First-principles data

Compound; Space group; Case; Theory; Remark; Result; expt.
Ba5Sb3; P6_3/mcm; -; Meep, on r²SCAN with the gap of HSE06; -; "extinction ratio of the wire-grid polariser at a wavelength of 365 nm 22.7 dB; WGP transmittance at 365 nm 66 %"; -
amorphous Co72B12P11Cr5; -; -; r²SCAN; "a learned potential made the glass; this method failed its lab check"; vibrational thermal conductivity at 300 K 0.88 W/m·K; -
Ag8Sn; I4/mmm; -; HSE; -; atomic volume 18.3 Å3/atom; -
K3BAs2; C2/c; Te substituting for As, 1 in 8; LC-ωPBE; -; "net magnetic moment of the simulation cell (spin only) 1 μ_B; largest on-site spin moment 0.239 μ_B"; -
Zr8N5 (101) surface; P-4m2; Zr2N termination above Zr2N2; r²SCAN; -; WF 2.81 eV; -
ordered In0.75Al0.25P; P-43m; temperature: 900, bands: hse06, doping: 19; Boltzmann transport with scattering in proportion to the density of states (r²SCAN's bands fitted to HSE06's, with spin-orbit coupling); -; "thermoelectric power for 10¹⁹ electrons/cm³ at 900 K in the DOS scattering model -150 uV/K; p-type Seebeck coefficient S (10¹⁹ cm⁻³, 900 K, DOS-proportional scattering) 455 uV/K"; -
ScTaCo2Sb2; Pmn2_1; -; r²SCAN; -; "strongest IR peak position 256 1/cm; absolute infrared intensity of the most intense band 789 km/mol; combined IR intensity of all vibrational modes 3243 km/mol; highest polar LO phonon frequency 310 1/cm"; -
C4H3KN2O2S; P2/c; -; r²SCAN+rVV10; -; "bulk-to-shear modulus ratio 2.18; longitudinal wave velocity 4.56 km s⁻¹; transverse elastic wave velocity v_t 2.43 km s⁻¹; mean sound velocity v_m 2.72 km s⁻¹; Θ_D 357 K; minimum phonon thermal conductivity 1.0 W/m·K"; -
CaHfBr6; P-31m; -; r²SCAN+rVV10; -; E(VB) − E(VB−1) 0.31 eV; -
HfTiNiRh; F-43m; -; r²SCAN; -; "transverse contraction ratio 0.45; calculated density 10.5 g/cc; B 173 GPa"; -
Na2Sb2(C2O4)F6; C2/c; -; r²SCAN; -; atomic volume 13.9 Å3/atom; volume = 13.81 Å³/atom (diffraction)
YbB4O7; Pmn21; -; r²SCAN; -; "EFG V_zz (Yb) 7.46 ×10²¹ V/m²; Yb-site field-gradient asymmetry parameter 0.78"; -